Calculated properties

Formula; Symmetry; System; Method; Remark; Result; measured
ZnMn₃O₇; R3̄, No. 148; (101̄4) surface, O-terminated, with O and Mn beneath, from the bulk band edges; r²SCAN+U; -; VBM depth below vacuum 7.9 eV; -
AuTa₂S₆; C2/m, No. 12; -; r²SCAN+rVV10; -; "unscreened plasma frequency 2.10 eV; rms electron group velocity at EF 3.79 ×10⁵ m/s; interconnect figure of merit ρλ 48.6 ×10⁻¹⁶ Ω m²; lowest Drude plasma frequency 0.54 eV; highest plasma frequency ωp in any direction 3.44 eV; best-axis ρλ 18.9 ×10⁻¹⁶ Ω m²"; -
SrPbNdCoTi₂O₉; Ima2, No. 46; -; r²SCAN+rVV10; 4f levels left out; computed band gap 0.6 eV; -
CH₃LiO₃; Pna2₁, No. 33; -; r²SCAN and r²SCAN+rVV10; -; highest polar LO phonon frequency 3494 cm-1; -
C8H12N6NiO2S2; P21/c; -; r²SCAN+rVV10; -; "effective valence band density of states (300 K) 2.5e+20 per cm³; valence-band separation Ev1 − Ev2 within the VBM spin channel 0.02 eV"; -
Y2Rh5InSi2; P4/mbm; -; DFT-r2SCAN; -; "energy width ΔE of the hyperbolic window 0.00 eV; interband ε2 averaged over 800–2500 nm 31"; -
La12Ni6Ag; Im-3; -; DFT-r2SCAN; -; interstitial electron count per f.u. 0.48; -
Ba₆Zn₂HgIn₃; Immm, No. 71; under +2.25% shear between [010] and [100]; DFT-HSE06; -; computed band gap 0.0 eV; -
La₂MgNiO₆; R3̄, No. 148; Ni vacancy (V_Ni), growth conditions most conducive to defect formation; r²SCAN with HSE06 band edges; further charges may be stable; defect formation energy at mid-gap 6.68 eV; -
TiMo₂Si₃C₆; P3m1, No. 156; -; PET-OMat-S (machine-learned potential); -; "C44 37.19 GPa; ν (Hill average) 0.344; longitudinal sound speed in the polycrystalline material 7.735 km s⁻¹; polycrystalline transverse sound velocity 3.771 km s⁻¹; θD^el 554.7 K"; -
B8 AlAs; -; T = 300 K; DFT-r2SCAN; "metallic, and in good metals electrons carry most of the heat; the lattice part leaves out scattering by electrons, so may be too high"; "electronic thermal conductivity from the Wiedemann–Franz law at room temperature 19 W/m·K; lattice heat conductivity 4.5 W/m·K; isotopically pure lattice thermal conductivity 4.5 W/m·K; lattice thermal conductivity at a grain size of 100 nm 3.7 W/m·K; thermal diffusivity α (lattice only) 2.1 mm²/s; volumetric specific heat at constant volume 2.13 MJ/(m³ K); heat-capacity-weighted mean anharmonic linewidth relative to frequency (%) 4.6"; AlAs (F-43m): thermal conductivity 91 W/(m K) (300 K, handbook value)
GaNbO₄; F4̄3m, No. 216; -; MACE-MPA-0 (machine-learned potential); -; bulk modulus B0 78 GPa; -
Ag2RuF6; P42/mnm; -; DFT-r2SCAN; -; ρ_calc 5.10 g/cm3; -
LaCdSbO; P4/nmm, No. 129; -; DFT-HSE06; -; "computed minimum direct band gap 1.45 eV; computed band-gap energy (incl. SOC) 1.04 eV; computed minimum direct band gap with spin-orbit coupling 1.21 eV"; -
LaSn₂Se₄; Cmcm, No. 63; -; r²SCAN+rVV10; -; "bare intraband plasma frequency ħω_p 2.41 eV; minimum Drude plasma frequency over polarization directions 2.18 eV; energy of the lowest plasmon mode 15.66 eV; solar absorptance of an opaque sample 63 %; luminous transmittance of a 10 nm thick film 29 %; energy width ΔE of the hyperbolic window 0.00 eV"; -
CoGe₁₅Te₈Se₈; P1, No. 1; -; DFT-r2SCAN; -; "ρ_calc 5.62 g/cm3; energy relative to the most stable decomposition products 93 meV/atom; cohesion energy 3.24 eV atom⁻¹"; -
Ir₃In₇; Im3̄m, No. 229; -; DFT-r2SCAN; -; shortest Ir–In distance 2.77 Å; -
FePtP; P4/nmm; -; DFT-r2SCAN; -; "modulus of rigidity (G) 37.0 GPa; tensile modulus 102 GPa; Poisson's ratio σ 0.39; ρ_calc 11.9 g/cm3; bulk modulus 150 GPa; universal anisotropy factor AU 4.6"; -
VO2; P-1; -; r²SCAN+U; -; "largest atom-resolved magnetic moment 0.83 Bohr magnetons; saturation magnetization 0.34 T; magnetic energy difference ΔE = E_other − EFM (lowest-energy other order) 2 meV per magnetic atom"; -
Sr₂Ir₄SnGe₃; P4̄m2, No. 115; -; DFT-r2SCAN; -; "Vzz(Sr) 2.52 ×10²¹ V/m²; EFG asymmetry parameter η at the Sr site 0.19; abs(CQ) for Sr 18.6 MHz; highest ν_NQR(Sr) 3.09 MHz; Vzz(Sn) -12.4 ×10²¹ V/m²; EFG asymmetry parameter η at the Sn site 0.00"; -
Cs₂TlPaS₄; P2/m, No. 10; -; r²SCAN+rVV10; -; bulk modulus B0 34 GPa; -
ScHfOs₂; Fm3̄m, No. 225; -; DFT-r2SCAN; -; "phonon-limited resistivity at room temperature along the most conductive direction (r2SCAN) 5.61 μΩ·cm; r2SCAN electrical resistivity anisotropy ratio (max/min) 1.00; phonon-limited resistivity at 77 K from the Ziman formula (r2SCAN) 0.86 μΩ·cm; r2SCAN phonon-limited TCR at room temperature 0.364 % per K; electron mean free time in the Drude model at room temperature 21.3 fs; plasma energy ħω_p (r2SCAN) 6.40 eV"; -
Sr2NpO4; Pbam; -; r²SCAN+U; -; "energy above the ground-state hull 0.0 meV/atom; ρ_calc 6.91 g/cm3"; -
Fe₇Al₁₂; P1̄, No. 2; (012̄) surface; DFT-r2SCAN; -; specific surface energy 1.7 J/m²; -